DFT results

Crystal; Space group; System; Method; Remark; Result; lab value
Rb2CuSbCl6; Fm-3m; -; r2SCAN+rVV10; -; "computed min. direct gap 1.92 eV; computed band gap in the presence of spin-orbit coupling 0.80 eV"; -
PaHCl; R-3m; -; HSE; -; computed VBM–CBM gap 0.00 eV; -
RhNi2Mo; Pnma; -; r²SCAN; -; bulk modulus 266 GPa; -
Pd9NbY2; P4/mmm; -; r²SCAN; -; "CIELAB lightness L* 79; CIE a* 5; yellowness (b*) 1; C* (CIELAB color) 5"; -
Al2Cd3MgNa2Te8; P1; -; HSE; -; volume per atom 34.9 Å³/atom; -
Nb2Bi2PbO9; Cmc2_1; at 300 K; r²SCAN; -; "third- to second-order force ratio F_3/F_2 in percent at classical thermal displacements 15; percentage contribution of four-phonon processes to the scattering of heat-carrying phonons 17; percentage contribution of tunneling to thermal conductivity 57"; -
Li5CuBi2; P-4m2; -; r²SCAN; -; ΔH_f -0.47 eV atom⁻¹; -
In3O4; Fd-3m; -; r²SCAN; -; net magnetization 0.00 μB per atom; -
Rb2PoBr6; I4/m; chlorine at the bromine position (3-fold site), 1 in 24; HSE; -; "computed widest DOS gap near the Fermi level E_F 3.550 eV; computed gap between the highest occupied and lowest unoccupied levels 3.550 eV"; -
Cr4InNiS8; F-43m; -; r²SCAN; -; "phonon cutoff frequency 410 cm-1; arithmetic mean of the phonon frequencies 245 cm-1; Debye temperature θ_D from the average phonon frequency 470 K; maximum phonon gap 10 cm-1; phonon zero-point energy E_ZP 45.6 meV per atom; constant-volume specific heat (Cv, 298 K) 0.481 J g⁻¹ K⁻¹"; -
Ac2MgCoO6; Fm-3m; -; r2SCAN+U; -; mean combined spin moment of each Co atom and the polarization it induces 1 Bohr magnetons; -
Sr2CuO3; Immm; -; r²SCAN; -; computed min. direct gap 1.23 eV; optical gap = 1.5 eV (roughly, the absorption edge, at an unstated temperature)
PtPd4Sc; Cmmm; -; r²SCAN; -; "absorptive part of the interband relative permittivity at 0.5 eV 61; absorptive part of the interband relative permittivity at 0.75 eV 51; absorptive part of the interband relative permittivity at 1 eV 43; absorptive part of the interband relative permittivity at 1.25 eV 37; absorptive part of the interband relative permittivity at 1.5 eV 31; absorptive part of the interband relative permittivity at 2 eV 20"; -
Nb8Sr7BaO24; Pm-3m; -; HSE; -; computed VBM–CBM gap 0.00 eV; -
Bi2YO4Br; P4/mmm; electrons as charge carriers; HSE06+SOC; -; "thermopower S with 1e+18 carriers/cm³ at 900 K -487 μV/K; thermopower S with 1e+19 carriers/cm³ at 900 K -292 μV/K; thermopower S with 1e+20 carriers/cm³ at 900 K -122 μV/K"; -
SmBO3; P-1; interstitial O; r2SCAN with HSE06 band edges; further charges may be stable; "ZPL position for electron capture by a center of charge -1 4.58 eV; E_rel (e⁻ capture at q = -1) 1.83 eV; average vibrational quantum for electron capture by a centre of charge -1 76 meV; lower limit on the Huang–Rhys factor for electron capture by a center of charge -1 24.1; classical NMP barrier (e⁻ capture, initial charge state -1) 1.04 eV; emission peak energy for radiative electron capture in charge state -1 2.75 eV"; -